Calculated properties

r2SCAN meta-GGA gives Th₄CaGe₅ [I4/m] a cell volume per atom of 28 A^3/atom. r²SCAN+U+rVV10 predicts that Ti₂MnO₄ [I4₁/a] has a cell volume per atom of 12 A^3/atom. r2SCAN meta-GGA gives K2AgAuO4 [Amm2] a cell volume per atom of 19 A^3/atom. DFT (PBEsol) gives ZnIn3AsTe4 [P1] a cell volume per atom of 32 A^3/atom. r2SCAN meta-GGA predicts that NbCa₂Na₃S₆ [C2/m] has a cell volume per atom of 22 A^3/atom. PET-OMat-S (machine-learned potential) gives Ni₂SnMg [Fm3̄m] a cell volume per atom of 15 A^3/atom. Measurements on Ni2SnMg (Fm-3m) find a volume of 14.17 Å³/atom (diffraction). r²SCAN+rVV10 gives InPbRb₂Cl₅ [Cmc2₁] a cell volume per atom of 32 A^3/atom. r2SCAN meta-GGA gives CaLa2In2 [P4/mbm] a cell volume per atom of 34 A^3/atom. DFT (PBEsol) predicts that SnAg₄Sb [P4/mmm] has a cell volume per atom of 20 A^3/atom. r2SCAN meta-GGA gives CuPtHf₄ [Cmmm] a cell volume per atom of 19 A^3/atom. r2SCAN meta-GGA predicts that Ga₂Rh₄CoFe [P4/mmm] has a cell volume per atom of 13 A^3/atom. DFT-LDA gives GaRhRuHf [F4̄3m] a cell volume per atom of 15 A^3/atom. PET-OMat-S (machine-learned potential) gives Sn2BiScSe2S3 [Cm] (+3.6% biaxial strain in the (001) plane) a cell volume per atom of 29 A^3/atom. r2SCAN meta-GGA gives TaHf₄C₅ [R3̄m] a cell volume per atom of 12 A^3/atom. r2SCAN meta-GGA gives NbAu3Zn2 [P4/mmm] a cell volume per atom of 16 A^3/atom. HSE06 hybrid DFT predicts that ordered GaSb₀.₇₅As₀.₂₅ [P3m1] has a cell volume per atom of 27 A^3/atom. r²SCAN+U predicts that MoMgKF₆ [Imma] has a cell volume per atom of 16 A^3/atom. r2SCAN meta-GGA predicts that Mg₈LaCa₃ [R3m] has a cell volume per atom of 28 A^3/atom. r2SCAN meta-GGA gives NiCo₃Mn₄ [P4/mmm] a cell volume per atom of 12 A^3/atom. r2SCAN meta-GGA gives SmP5O14 [P21/c] a cell volume per atom of 13 A^3/atom. In the lab, SmP5O14 (P21/c) shows a volume of 12.71 Å³/atom (diffraction). PET-OMat-S (machine-learned potential) predicts that Ag2Al3 [I4/mmm] has a cell volume per atom of 17 A^3/atom. r2SCAN meta-GGA gives CuPdV₃ [I4mm] ((001)-plane biaxial strain: +1.5%) a cell volume per atom of 13 A^3/atom. r2SCAN meta-GGA predicts that Al₄GaCu₃Sr₂ [P4̄m2] has a cell volume per atom of 20 A^3/atom. r2SCAN meta-GGA gives CdCaNa₂F₆ [P2₁/c] a cell volume per atom of 14 A^3/atom. r2SCAN meta-GGA gives beta1-AlCu₃ a cell volume per atom of 12 A^3/atom. HSE06 hybrid DFT predicts that Zr₃MgN [Pmmm] (external pressure of 4 GPa) has a cell volume per atom of 18 A^3/atom. r2SCAN meta-GGA predicts that SrNiAu11 [C2/m] has a cell volume per atom of 19 A^3/atom. r2SCAN meta-GGA gives ordered W₁.₅Mo₁.₅AlC₂ [P3m1] a cell volume per atom of 12 A^3/atom. revPBE gives CsCl-type RuZr a cell volume per atom of 18 A^3/atom. In experiments on RuZr (Pm-3m), the volume is 17.21 Å³/atom (diffraction). r²SCAN+rVV10 gives CoKCs₂H₆ [Fm3̄m] a cell volume per atom of 16 A^3/atom. r2SCAN meta-GGA predicts that InBi₂YO₆ [P2₁/c] has a cell volume per atom of 14 A^3/atom. r2SCAN meta-GGA gives Mo₈Zr₃Sc [R3m] a cell volume per atom of 18 A^3/atom.